{"compound": "CrIrTe", "space_group": "Amm2", "method": "r²SCAN+rVV10", "formation energy [eV per atom]": -0.22}
{"compound": "K2SCl4Br2", "space_group": "I4/mmm", "method": "hybrid DFT (HSE06)", "formation energy [eV per atom]": -0.92}
{"compound": "Ca2VO4Br", "space_group": "Pbcm", "method": "DFT (r2SCAN)", "formation energy [eV per atom]": -3.00}
{"compound": "CrNb2O6", "space_group": "P42/mnm", "method": "r²SCAN+U", "formation energy [eV per atom]": -2.80}
{"compound": "demicheleite-(Cl) (bismuth thiochloride)", "observed": "formation enthalpy = -208 kJ/mol (at 298 K, from decomposition pressures)", "method": "HSEsol", "formation energy [eV per atom]": -0.70}
{"compound": "Mn3AuN", "space_group": "P-4m2", "method": "DFT (PBEsol)", "remark": "doubtful: two programs disagree under PBEsol", "formation energy [eV per atom]": -0.31}
{"compound": "NaBa2La2Zn12", "space_group": "I4/mmm", "method": "r²SCAN+rVV10", "formation energy [eV per atom]": -0.28}
{"compound": "AgSe2O5", "space_group": "C2/c", "method": "r²SCAN+rVV10", "formation energy [eV per atom]": -0.66}
{"compound": "KNaMg2Bi2", "space_group": "P4mm", "method": "DFT-LDA", "formation energy [eV per atom]": -0.49}
{"compound": "Hf2Zr2C", "space_group": "P4/mmm", "system": "1:1 superlattice", "method": "hybrid DFT (HSE06)", "remark": "doubtful: it includes the strain energy of another functional's geometry", "formation energy [eV per atom]": -0.29}
{"compound": "C16H16BrNO2", "space_group": "P-1", "method": "r²SCAN+rVV10", "formation energy [eV per atom]": -0.10}
{"compound": "ordered Sn0.5Si2.5N4", "space_group": "F-43m", "method": "DFT (r2SCAN)", "formation energy [eV per atom]": -0.83}